r²SCAN gives Cr2Hf (Fd-3m) an average on-site harmonic force constant for hafnium of 150 N/m and an average on-site harmonic force constant for chromium of 147 N/m.
PET-OMAD-S (machine-learned potential) predicts that 3R-GaAgO2 has a volume of 11.9 Å3/atom. In the lab, GaAgO2 (Pna21) shows a volume of 13.59 Å³/atom (293 K, diffraction).